Computed values

GaSb, uniaxial [001] strain of -2%; DFT (PBEsol); bulk modulus B 54 GPa [observed: unstrained GaSb (F-43m): bulk modulus = 57 GPa]